* Li2MnP2O7 in P21/c: r²SCAN+U elastic constant C46 0.8 GPa
* Nb0.75Mn0.25Rh in P4/mmm, random alloy: r2SCAN ΔHf -0.44 eV atom⁻¹
* BaSc2Te4 in Pnma, Ba vacancy: HSE06 (0/1−) CTL above the VBM 0.02 eV, (0/1−) CTL below the CBM 1.02 eV, (1−/2−) CTL above the VBM 0.08 eV, (1−/2−) CTL below the CBM 0.96 eV
* MnFeSe2I in R3m: r²SCAN+rVV10 volume per atom 25.6 Å³/atom
* Hf4Te5S in C2/m: r²SCAN+rVV10 sulfur electric field gradient (Vzz) -1.68 ×10²¹ V/m², EFG asymmetry (S) 0.51, magnitude of CQ(S) 2.81 MHz, highest zero-field quadrupole resonance frequency of the S nuclei 1.46 MHz
* hcp gadolinium metal in P63/mmc: B3LYP volume per atom 35.2 Å³/atom; vs observed: volume 33.10 Å³/atom (diffraction)
* Pd5Au7 in C2/m: r2SCAN mean Bader atomic volume of palladium 15.4 Å³, mean Bader atomic volume of gold 17.2 Å³
* MoPd6Cu in P4/mmm: r2SCAN width of the hyperbolic region 0.00 eV, interband ε2 averaged over 800–2500 nm 66
* YGa3 in R-3m: r2SCAN imaginary part of the interband dielectric function at 3 eV 16, imaginary part of the interband dielectric function at 5 eV 7.8
* Ti2OF5 in P3221: r²SCAN+U magnitude of CQ(O) 0.978 MHz, highest zero-field quadrupole resonance frequency of the O nuclei 0.266 MHz
* LiNbO3-type zinc metagermanate in R3c: HSE06 calculated band gap 3.68 eV
* BaSrGe in Pnma, holes: HSE06 with spin–orbit coupling Seebeck coefficient at 600 K and a carrier concentration of 1e+18 cm⁻³ 244 μV/K, Seebeck coefficient at 600 K and a carrier concentration of 1e+19 cm⁻³ 292 μV/K, Seebeck coefficient at 600 K and a carrier concentration of 1e+20 cm⁻³ 128 μV/K
* TiCoIrGe in I-4m2: r2SCAN D(EF) 0.15 per eV per atom
* AgO in P21/c: r2SCAN mean net atomic charge of Ag from Bader analysis 0.91 e, mean net atomic charge of O from Bader analysis -0.91 e
* Rb2PaI4Cl2 in C2/m: r²SCAN+rVV10 shifted to the HSE06 gap threshold energy for direct absorption of 1 per micrometer 4.47 eV, calculated absorption onset relative to the band gap 1.25 eV, threshold energy for direct absorption of 10 per micrometer 5.49 eV, direct optical absorption coefficient α at λ = 589 nm 0.00 per μm, maximum theoretical PV efficiency for a 0.5-micrometer-thick absorber (direct absorption only) 0.1 %
* Mo2FeRu2Si in P-6m2: r2SCAN shear modulus G 86 GPa, modulus of elasticity 230 GPa
* Fe3Pd4 in C2/m: r2SCAN (remark: metallic, and in good metals electrons carry most of the heat) bulk modulus divided by modulus of rigidity 3.48, P-wave velocity VP 4.91 km s⁻¹, shear-wave speed cs 2.24 km s⁻¹, Debye-averaged speed of sound 2.52 km s⁻¹, Debye temperature TD 312 K, lower limit of lattice thermal conductivity 0.90 W m-1 K-1
* C10H8Cl3NOS in P-1: r²SCAN+rVV10 shifted to the HSE06 gap threshold energy for direct absorption of 1 per micrometer 4.49 eV, calculated absorption onset relative to the band gap 0.09 eV, threshold energy for direct absorption of 10 per micrometer 5.10 eV, direct optical absorption coefficient α at λ = 589 nm 0.00 per μm, maximum theoretical PV efficiency for a 0.5-micrometer-thick absorber (direct absorption only) 0.0 %
* sinoite (disilicon dinitride oxide): r2SCAN (remark: signs depend on the cell's orientation) r23 (ionic) -0.19 pm/V, r51 (ionic) 0.05 pm/V, r13 (ionic) 0.15 pm/V
* Ti3MoSi2 in Fmm2: r2SCAN D(E) averaged from about 0.2 eV below to about 0.2 eV above EF 0.729 states/eV per atom, Drude ħω_p (rms average over x, y and z) 3.442 eV, ⟨ρλ⟩ (orientational average) 13.46 10⁻¹⁶ Ω m²
* ScNi4As2 in P42/mnm: r2SCAN elastic constant C11 225 GPa, elastic constant C12 131 GPa, elastic constant C13 137 GPa, elastic constant C33 273 GPa, elastic constant C44 75.4 GPa, elastic constant C66 74.1 GPa
* Yb2NpO6 in P42/mnm: r²SCAN+U mean net atomic charge of Yb from Bader analysis 2.19 e, mean net atomic charge of Np from Bader analysis 2.86 e, mean net atomic charge of O from Bader analysis -1.21 e
* Cs2GeSe3(20-1) in C2/m, outermost layer Cs, subsurface Se: r²SCAN+rVV10 shift of the outer Cs atoms toward the vacuum, relative to the slab midplane -0.56 angstrom
* Hf3PtS8 in P2/m, nanosheet, thickness of 2 layers: rVV10 cleavage energy Ecl 0.40 J/m²
* Ca2BiO4 in Fd-3m: r2SCAN Bi–O nearest-neighbor distance 2.14 angstrom, Ca–O nearest-neighbor distance 2.35 angstrom
* La3Cu2Al7 in R-3m: r2SCAN shear modulus G 55.0 GPa, modulus of elasticity 135 GPa, Poisson's ratio (μ) 0.22, density 5.07 g/cm3, bulk modulus of elasticity 81.1 GPa, universal elastic anisotropy index 0.23
* ScTi2PtN in I4/mcm: r2SCAN a-axis length 5.728 angstrom, c lattice constant 8.800 angstrom, density 8.046 g/cm3, mean nearest-neighbour (NN) spacing 2.227 angstrom
* Ca2PtCuAl4 in Amm2: r2SCAN copper electric field gradient (Vzz) -1.32 ×10²¹ V/m², magnitude of CQ(Cu) 7.05 MHz, highest zero-field quadrupole resonance frequency of the Cu nuclei 3.55 MHz
* CsSn2Br5 in I4/mcm, +1.5% uniaxial strain parallel to [110]: PBEsol strain-induced change in total energy 0.683 meV/atom, uniaxial tensile stress (negative in compression) 0.459 GPa
* divanadium carbide in I4/mcm, using the V2B cell parameters: r2SCAN mean nearest-neighbour (NN) spacing 2.238 angstrom, average distance from the C site to its 10 nearest neighbors 2.245 angstrom
* TeSe4 in Cc: r²SCAN+rVV10 volume per atom 32.2 Å³/atom
* Sr3(AsO4)2 in R-3m: r²SCAN+rVV10 calculated direct band gap 5.11 eV